Calculated properties

r2SCAN+rVV10 run on Ca2VN3 [Cmc21] finished: total magnetic moment per atom = 0.0 μB/atom
SCAN run on GaAl2P2As [I-4m2] finished: B0 = 87 GPa
PBEsol run on ordered LiZnAs0.25P0.75 [P-43m, no. 215] (remark: doubtful) finished: average high-frequency dielectric constant = 10.46, polarization-averaged long-wavelength refractive index = 3.234
PBEsol run on AuCu3-type In3Y [Pm-3m, no. 221] (remark: without LO-TO splitting) finished: highest Γ-point phonon frequency = 167 1/cm
LDA run on lithium indium oxide (LiInO2) [R-3m, no. 166] finished: E_form = -2.0 eV/atom
PBEsol run on L12 MgAg3 finished: atomic volume = 17 A^3/atom [measured: volume = 17.34 Å³/atom (diffraction)]
r²SCAN run on Li2NiF4 [I4/mmm] finished: calculated density = 3.64 g/cc, E_hull (compound itself excluded from the hull) = 35 meV per atom, cohesive energy = 4.36 eV/atom [measured: Li2NiF4 (inverse spinel, Fd-3m): density = 3.44 g/cm³]
r2SCAN+U run on manganese(II,III) oxide (Mn3O4) [I-42m, no. 121] finished: E_form = -1.8 eV/atom [measured: Mn3O4 (I41/amd): formation enthalpy = -1387 kJ/mol (298 K)]
r²SCAN run on YTiGa [P4/nmm] finished: softest optical mode frequency at q = 0 (negative if unstable) = 101.1 1/cm
r2SCAN+rVV10 run on CsNi8Bi8 [Cmmm] finished: atomic volume = 24 A^3/atom
r²SCAN run on Nb5Zr3N2 [P4/nmm, no. 129] finished: calculated density = 7.88 g/cc, E_hull (compound itself excluded from the hull) = 34 meV per atom, cohesive energy = 6.65 eV/atom, density of states at the Fermi level = 1.01 per eV per atom
r2SCAN+rVV10 run on BeNaN [P42/mmc, no. 131] finished: calculated density = 2.11 g/cc, E_hull (compound itself excluded from the hull) = 291 meV per atom, cohesive energy = 3.75 eV/atom
the Wannier-Mott model (on r2SCAN's masses and permittivity) run on calcite-type indium borate [R-3c, no. 167] finished: exciton Bohr radius (Wannier-Mott model) = 5.1 angstrom, excitonic binding energy EB from the Mott–Wannier model = 0.412 eV
PBEsol run on Mo2PH [P63/mmc, no. 194] finished: ω_log = 30.0 meV, product λ⟨ω²⟩ of EPC constant and mean square phonon frequency = 445 meV², thermodynamic critical field Hc at 0 K = 0 mT
r2SCAN+rVV10 run on Sn2CeLi4 [R-3m, no. 166] finished: theoretical electronic band gap = 0.0 eV
r2SCAN+rVV10 run on potassium hexafluorophosphate (KPF6) [P-3m1, no. 164] finished: atomic volume = 16 A^3/atom [measured: KPF6 (Pa-3): volume = 14.32 Å³/atom (diffraction)]
r2SCAN+rVV10 run on epsilon-iron oxyhydroxide finished: maximum atomic magnetic moment μ_max = 3.74 μB, volume magnetization μ0M = 0.00 T, energy of the lowest non-ferromagnetic order relative to the ferromagnetic state = -304 meV per magnetic atom [measured: FeO(OH) (Pnma): ordered moment = 3.64 μB (for Fe, 64.8 K, neutron powder diffraction); FeO(OH) (α, goethite, Pnma): saturation magnetisation = 0.0025 T (298 K, approximate, weak ferromagnetism of antiferromagnet)]
r²SCAN run on Nb6Ba3Si4O26 [P-62m, no. 189] finished: atomic volume = 14 A^3/atom [measured: volume = 14.19 Å³/atom (diffraction)]
r²SCAN run on PbSiGe6 [Amm2] finished: calculated density = 5.685 g/cc, average distance from each atom to its closest neighbor = 2.486 angstrom, a-axis length = 4.093 angstrom, lattice constant b = 8.216 angstrom, unit cell dimension c = 11.66 angstrom, average distance from Si to its 4 nearest neighbors = 2.495 angstrom
PBE run on ZnPdGd [P-62m, no. 189] finished: calculated density = 8.94 g/cc, E_hull (compound itself excluded from the hull) = -44 meV per atom, cohesive energy = 3.56 eV/atom, density of states at the Fermi level = 0.81 per eV per atom
r²SCAN run on Sr3MoO6 [P-31c] finished: total magnetic moment per atom = 0.0 μB/atom
PBEsol run on ordered Si0.5Sn0.5 [Imm2, no. 44] (remark: without LO-TO splitting) finished: highest Γ-point phonon frequency = 427 1/cm
r²SCAN run on InTh3N [Pm-3m, no. 221] finished: E_form = -0.8 eV/atom
r²SCAN run on IrFe7 [Im-3m, no. 229] finished: maximum atomic magnetic moment μ_max = 2.92 μB, volume magnetization μ0M = 2.38 T, energy of the lowest non-ferromagnetic order relative to the ferromagnetic state = 139 meV per magnetic atom